Crystal	Symmetry	Functional	Energy of Mn²⁺'s emission [eV]
ilmenite-type MgGeO3	R-3	a hybrid's calculation of manganese's light (HSE06 ΔSCF on r2SCAN+U's structure, scaled to measurement)	1.82